* 2H-silicon carbide, temperature: 300: Boltzmann equation in r²SCAN κl,avg at T = 300 K (r²SCAN) 477.3 W/(m K), minimum principal component of κph(300 K) from the BTE at the r²SCAN level 428.86 W/(m K), max-to-min anisotropy ratio of the phonon thermal conductivity at 300 K from r²SCAN BTE calculations 1.17, ⟨Γ/ω⟩ (phonon BTE, r2SCAN, 300 K) 0.13 %, off-diagonal share of the lattice thermal conductivity at 300 K from r2SCAN Boltzmann transport 0.01 % [lab value: SiC (4H, P63mc): thermal conductivity = 4.9 W/(cm K) (298 K, high purity)]
* tetragonal BePd2S3 [P-4m2], temperature: 300: Boltzmann equation in r²SCAN κl,avg at T = 300 K (r²SCAN) 29.2 W/(m K), minimum principal component of κph(300 K) from the BTE at the r²SCAN level 9.18 W/(m K), max-to-min anisotropy ratio of the phonon thermal conductivity at 300 K from r²SCAN BTE calculations 4.27, ⟨Γ/ω⟩ (phonon BTE, r2SCAN, 300 K) 0.37 %, off-diagonal share of the lattice thermal conductivity at 300 K from r2SCAN Boltzmann transport 0.33 %
* rhombohedral ScInTe3 [R3m], temperature: 300: Boltzmann equation in r²SCAN+rVV10 κl,avg at T = 300 K (r²SCAN) 4.13 W/(m K), minimum principal component of κph(300 K) from the BTE at the r²SCAN level 1.28 W/(m K), max-to-min anisotropy ratio of the phonon thermal conductivity at 300 K from r²SCAN BTE calculations 4.34, off-diagonal share of the lattice thermal conductivity at 300 K from r2SCAN Boltzmann transport 1.00 %
* cubic potassium tantalate, temperature: 300: Boltzmann equation in r²SCAN κl,avg at T = 300 K (r²SCAN) 10.51 W/(m K), minimum principal component of κph(300 K) from the BTE at the r²SCAN level 10.51 W/(m K), max-to-min anisotropy ratio of the phonon thermal conductivity at 300 K from r²SCAN BTE calculations 1.00, mean phonon Γ/ω (r2SCAN, 300 K) 2.3 %, off-diagonal share of the lattice thermal conductivity at 300 K from r2SCAN Boltzmann transport 6.15 % [lab value: thermal conductivity = 13.4 W/(m K) (300 K, 3-omega)]
* monoclinic Sr3Bi4O9 [Cc], temperature: 300: Boltzmann equation in r²SCAN κl,avg at T = 300 K (r²SCAN) 0.95 W/(m K), minimum principal component of κph(300 K) from the BTE at the r²SCAN level 0.87 W/(m K), max-to-min anisotropy ratio of the phonon thermal conductivity at 300 K from r²SCAN BTE calculations 1.22, ⟨Γ/ω⟩ (phonon BTE, r2SCAN, 300 K) 5.22 %, off-diagonal share of the lattice thermal conductivity at 300 K from r2SCAN Boltzmann transport 53.14 %